First-principles data

With r²SCAN, we obtain for Th2Si(P2O7)3 in P-1, No. 2 a mass per unit volume of 3.93 g/cm³, an E_hull (compound itself excluded from the hull) of 43 meV atom⁻¹ and a cohesive energy (E_coh) of 6.00 eV/atom.
With GGA-PBEsol, we obtain for Cu2ScGaO4 in P-3m1 (1 + 1 superlattice) a B_0 of 154 GPa.
Calculations on Y2Fe17C3 in R-3m, No. 166 with r²SCAN yield a B_0 of 155 GPa.
With r²SCAN, we obtain for Ti2WC2N in P-3m1 a V/N of 10 Å³ per atom.
With LAK, we obtain for VWCN in R3m, No. 160 a formation enthalpy of -0.3 eV/atom.
Calculations on ordered In0.5Ga0.5N in R3m, No. 160 (uniaxial strain ∥ [0001]: +0.5%) with GGA-PBEsol yield a computed energy band gap of 0.2 eV. Measurements on In0.5Ga0.5N (alloy, wurtzite, P63mc) find a band gap of 1.75 eV (film, 295 K, optical absorption).
With PBE+U, we obtain for BaFeInF7 in C2/c, No. 15 a V/N of 15 Å³ per atom.
Calculations on CsTaSe3 in Cmc2_1, No. 36 with r2SCAN+rVV10 yield a mass per unit volume of 6.06 g/cm³ and a cohesive energy (E_coh) of 4.63 eV/atom.
With r²SCAN, we obtain for SrBe2(PO4)2 in P-3, No. 147 a mass per unit volume of 3.17 g/cm³, an E_hull (compound itself excluded from the hull) of 11 meV atom⁻¹ and a cohesive energy (E_coh) of 5.91 eV/atom. In the lab, SrBe2(PO4)2 (strontiohurlbutite, P21/c) shows a density of 3.244 g/cm³ (calculated from X-ray cell, X-ray diffraction).
Calculations on CeVO4 in I41/amd with r2SCAN+U yield a formation enthalpy of -3.2 eV/atom.
Calculations on ordered ZnTe0.75Se0.25 in P-43m, No. 215 with DFT-LDA yield a m_h* (harmonic average over directions) of 0.180 m0, a Hill-averaged shear modulus G_H of 26.61 GPa, a Young's modulus (Voigt–Reuss–Hill average) of 69.27 GPa, a c11 of 80.95 GPa and a c12 of 46.89 GPa.
Calculations on CaNbO2N in Cc with HSE yield a computed energy band gap of 3.3 eV. As measured, CaNbO2N (alloy, Pnma) has a band gap of 2.16 eV (diffuse reflectance).
With time-dependent LDA, we obtain for MgIr2B2 in P4/nmm a position of the main maximum of −Im(1/ε) in TD-DFT of 24.7 eV.
Calculations on NiAlO2 in P63/mmc with r²SCAN yield a V/N of 10 Å³ per atom.
Calculations on ZrSn2O6 in Cmmm, No. 65 with r²SCAN yield a mass per unit volume of 6.33 g/cm³, an E_hull (compound itself excluded from the hull) of 27 meV atom⁻¹ and a cohesive energy (E_coh) of 5.72 eV/atom.
Calculations on ZrAu2Zn in Fm-3m, No. 225 with r²SCAN yield a V/N of 18 Å³ per atom.
With HSE, we obtain for ordered BiSBr0.5Cl0.5 in Pmm2, No. 25 a computed energy band gap of 2.1 eV.
With rev-vdW-DF2, we obtain for a sheet of alpha-SnO in P4/nmm (1 layer) a cleavage energy E_cl of 0.4 J m-2.
With r²SCAN, we obtain for MnCr2Se4 in Fd-3m, No. 227 a highest magnetic moment on any atom of 4.24 Bohr magnetons, a magnetization of 0.85 T and an energy by which FM order is favored over the best competing order of 36.6 meV per magnetic atom.
With r2SCAN+rVV10, we obtain for Tl3SbO3 in P2_1/c, No. 14 a mass per unit volume of 8.55 g/cm³, an E_hull (compound itself excluded from the hull) of 2 meV atom⁻¹ and a cohesive energy (E_coh) of 3.65 eV/atom.
With r2SCAN+rVV10, we obtain for CuNbO3 in R3c, No. 161 a net spin moment of 0.0 μB per atom.
Calculations on AgCuAl2 in P3m1, No. 156 with SevenNet-0 (machine-learned potential) yield a V/N of 15 Å³ per atom.
With r²SCAN, we obtain for Ti3Mo3Al2 in R32, No. 155 (remark: without LO-TO splitting) a highest optical phonon frequency at Γ of 337 cm^-1.
Calculations on AlSbTe in R3, No. 146 with r2SCANh yield a V/N of 36 Å³ per atom.
Calculations on lead tetrafluoride in I4_1/amd, No. 141 with r2SCAN+rVV10 yield a formation enthalpy of -2.1 eV/atom. Experimentally, PbF4 (I4/mmm) has a formation enthalpy of -930.7 kJ/mol (298 K).
With HSE, we obtain for NaBaLaCl6 in P3 a computed energy band gap of 6.1 eV.
With isotropic Eliashberg theory in PBEsol, we obtain for Sc3BeAl3Ge2 in P-62m, No. 189 a T_c (isotropic Migdal–Eliashberg) of 0.0 K.
Calculations on Pd2SBr2 in I41/amd with r²SCAN yield an average electron effective mass of 1.13 m0.
Calculations on Ba2NbO4 in I4/mmm, No. 139 with r2SCAN+rVV10 yield a minimum plasma frequency over polarization directions of 0.51 eV, an α_sol (flat surface) of 69 %, a plasmonic FOM (−Re ε/Im ε) at 633 nm of 0.00, a reflectance R at λ = 633 nm of 5 % and a visible light transmittance of a film 10 nm thick of 96 %.
Calculations on EuZnBiSb in I4/mmm, No. 139 with r²SCAN yield a G-modulus of 25 GPa and an E of 62 GPa.
With r2SCAN, static, by perturbation theory, we obtain for ZnAu2BrCl3 in Ima2, No. 46 a zero-frequency second-order non-linear optical coefficient d of the powder of 2.24 pm/V and a zero-frequency NLO coefficient d for co-polarized fields, maximized over direction of 3.92 pm/V.
With r2SCAN+D4, we obtain for Lu2(CN2)Cl4 in C2/m, No. 12 a net spin moment of 0.0 μB per atom.